| formula | volume of the conventional unit cell [Å³], lab-measured |
|---|---|
| Mn2O3 (Pbca, 80 atoms per cell, diffraction) | 835.3 |
| AlF3 (D0_14, R-3c, hexagonal axes, Z = 6) | 261.6 |